SevenNet-l3i5 (machine-learned potential) run on CrCo2 in P63/mmc finished: mean atomic volume = 11.0 Å3/atom
r2SCAN+rVV10 run on gamma-In2Se3 in P61, at 600 K finished: cubic anharmonicity of the forces at classical thermal amplitudes as a percentage of the harmonic term = 28, percentage contribution of four-phonon processes to the scattering of heat-carrying phonons = 15, percentage contribution of tunneling to thermal conductivity = 27
DFT-r2SCAN run on SrCd in Pm-3m (remark: metallic, and in good metals electrons carry most of the heat) finished: κel at 300 K from the Wiedemann–Franz relation = 37 W m-1 K-1, Pugh's ratio B/G = 1.64, longitudinal speed of sound = 3.11 km/s, shear wave velocity = 1.80 km/s, average acoustic velocity = 2.00 km/s, T_Debye = 186 K, minimum lattice thermal conductivity = 0.36 W m-1 K-1
DFT-r2SCAN run on monoclinic IK2O6Rb3 in C2/m finished: O 2p orbital occupancy per atom = 5.1, O 2p-band center vs. VBM (occupied states) = -1.54 eV
DFT-r2SCAN run on hexagonal LaPd6Sn4 in P-6m2 finished: D(EF) with spin-orbit interaction = 0.51 per eV per atom
DFT-r2SCAN run on tetragonal BiFe4Pd15 in P4/mmm finished: magnetization M = 0.90 μ_B/atom
DFT-HSE06 run on zircon-type hafnium orthosilicate, Ti_Hf–V_Hf center (remark: the host may rearrange around Ti_Hf–v_Hf(+1)) finished: (+/0) CTL above the VBM = 0.94 eV, (+/0) CTL below the CBM = 6.30 eV
DFT-r2SCAN run on ZrNi2ZnAl4 in I4/mmm finished: average imaginary part of the interband relative permittivity (800–2500 nm) = 28
DFT-r2SCAN run on trigonal O6PaSiV in P312 finished: Bader partial charge averaged over Pa sites = 3.07 e, Bader partial charge averaged over V sites = 1.97 e, Bader partial charge averaged over Si sites = 3.32 e, Bader partial charge averaged over O sites = -1.39 e
r2SCAN+rVV10 run on monoclinic Pt2S6Zr in C2/m finished: mean atomic volume = 20.2 Å3/atom
rev-vdW-DF2 run on NaCl-type sodium bromide finished: modulus of elasticity in shear (isotropic) = 13.0 GPa, polycrystalline Young's modulus E = 32.6 GPa, isotropic transverse contraction ratio = 0.250, single-crystal elastic constant C11 = 47.1 GPa, single-crystal elastic constant C12 = 9.0 GPa, single-crystal elastic constant C13 = 9.0 GPa; vs experiment: shear modulus = 11.91 GPa (rock salt, 298 K, Hill average of single-crystal elastic constants, ultrasonic pulse), Young's modulus = 29 GPa, Poisson's ratio = 0.264 (isotropic average of measured elastic constants), C11 = 40.1 GPa (295 K), C12 = 10.13 GPa (single crystal, 298 K)
r2SCAN with HSE06 band edges run on trigonal As2CaO6 in P-31m, N_O defect finished: number of unpaired electrons (q = +1) = 2, number of unpaired electrons (q = 0) = 1, number of unpaired electrons (q = -1) = 0.00